Computed values

Ca3MgZn3 (space group Imm2)
functional: HSE06
DOS near EF (about ±0.2 eV): 0.566 states/eV per atom

Sr6Sc2Al4O15 (space group C2), Sr_Sc defect
functional: r2SCAN with HSE06 band edges
zero-phonon energy for electron capture at a centre of charge 0: 4.34 eV
reorganization energy for electron capture by the q = 0 defect: 1.53 eV
average phonon energy ⟨ħω⟩ for electron trapping at a defect of charge 0: 58 meV
Huang–Rhys factor (lower bound) for electron capture in the 0 charge state: 26.4
classical nonradiative multiphonon (NMP) barrier for electron capture in charge state 0: 1.28 eV
emission peak energy for radiative electron capture in charge state 0: 2.80 eV

TeO2 (tellurium dioxide) (space group C2), pressurized to 4.5 GPa
functional: PBEsol
cell volume per atom: 13.5 Å³/atom
experimental value: TeO2 (P41212) at ambient pressure: volume 14.70 Å³/atom (diffraction)

RbDy2CuS4(110) slab (space group Cmcm)
functional: r2SCAN+rVV10
E_surf: 0.76 J/m2

TiMo15 (space group Cmmm)
functional: r2SCAN
first-neighbor distance r(Mo–Mo): 2.71 angstrom
shortest Ti–Mo distance: 2.73 angstrom

La2PdCuAl4 (space group Amm2)
functional: PET-MAD-S 1.6 (machine-learned potential)
remark: without LO-TO splitting
top zone-centre optical mode: 326 1/cm

Ba2Cu2MnO2Se2 (space group I4/mmm)
functional: SCAN+rVV10
remark: doubtful: it includes the strain energy of another functional's geometry
enthalpy of formation: -1.68 eV atom⁻¹

K4U3TiO12 (space group I4/mmm)
functional: r2SCAN+U
cell volume per atom: 14.8 Å³/atom

β-niobium oxynitride
functional: HSE06
calculated minimum direct energy gap: 2.87 eV
experimental value: NbON (P21/c): optical gap 2.1 eV (at an unstated temperature, on a film)

Ti6AlSn (space group P2_1/m)
functional: r2SCAN
mass density: 5.17 g/cm³
energy relative to competing phases: 10 meV atom⁻¹
cohesive energy (E_coh): 4.68 eV atom⁻¹
electronic DOS g(EF): 0.55 per eV per atom

RhSbTe (space group Pca2_1)
functional: r2SCAN shifted to the HSE06 gap
calculated absorption onset relative to the band gap: 0.33 eV
direct optical absorption onset E_onset at 10 μm⁻¹: 1.44 eV
direct-transition absorption coefficient α(589 nm): 43 per μm
ideal solar cell efficiency η (thickness L = 0.5 μm, direct absorption): 17.0 %

Ba2ScSnO6 (space group Fm-3m)
functional: r2SCAN
main component Vzz of the EFG tensor at Ba: 0.00 ×10²¹ V/m²
main component Vzz of the EFG tensor at Sc: 0.00 ×10²¹ V/m²
main component Vzz of the EFG tensor at Sn: 0.00 ×10²¹ V/m²
main component Vzz of the EFG tensor at O: 2.95 ×10²¹ V/m²
oxygen electric field gradient (EFG) asymmetry parameter: 0.00
magnitude of the O quadrupole coupling constant: 1.82 MHz

Th4SeS3 (space group Cmmm)
functional: HSE06
calculated Eg: 0.00 eV

CuWO4 (copper tungstate) (space group P2_1/c)
functional: r2SCAN
net magnetic moment μ: 0.00 Bohr magnetons per atom

Ag2PbSiS2Se2 (space group C2)
functional: PBEsol
softest optical mode frequency at q = 0 (negative if unstable): 28.40 1/cm

tau7-Fe2Al3Si3
functional: r2SCAN
real part of the dielectric function at 633 nm: 19
imaginary part of the dielectric constant at a wavelength of 633 nm: 16

Ca2RhGa3 (space group R-3m)
functional: r2SCAN
main component Vzz of the EFG tensor at Ga: -6.75 ×10²¹ V/m²
gallium electric field gradient (EFG) asymmetry parameter: 0.38
magnitude of the Ga quadrupole coupling constant: 27.9 MHz
highest nuclear quadrupole resonance frequency of gallium: 14.3 MHz

CoAsO4 (space group P2/m)
functional: rev-vdW-DF2
cell volume per atom: 10.6 Å³/atom

SrBiTaO6 (space group P-31c)
functional: r2SCAN
E above hull: 80 meV atom⁻¹
cohesive energy (E_coh): 5.56 eV atom⁻¹
mass density: 6.92 g/cm³
formation energy per atom including spin-orbit coupling: -2.278 eV atom⁻¹

Fe2P-type Pt2Ge (space group P-62m)
functional: HSE06+SOC
Seebeck coefficient at zero doping and T = 300 K: 2 uV/K
Seebeck coefficient at zero doping and T = 600 K: 5 uV/K
Seebeck coefficient at zero doping and T = 900 K: 8 uV/K

ErCo2B2 (space group I4/mmm)
functional: r2SCAN
remark: 4f levels left out
calculated Eg: 0.00 eV

BeCd2ZnTe4 (space group R3m)
functional: HSE06
calculated minimum vertical band gap: 1.898 eV

InSb2Se (space group Cm)
functional: r2SCAN+rVV10
interband contribution to ε2 at 3 eV: 18
interband contribution to ε2 at 5 eV: 5.8

La8IrPt2C (space group P2/m)
functional: r2SCAN
N(EF) with SOC: 0.96 per eV per atom
E_coh (SOC): 5.19 eV atom⁻¹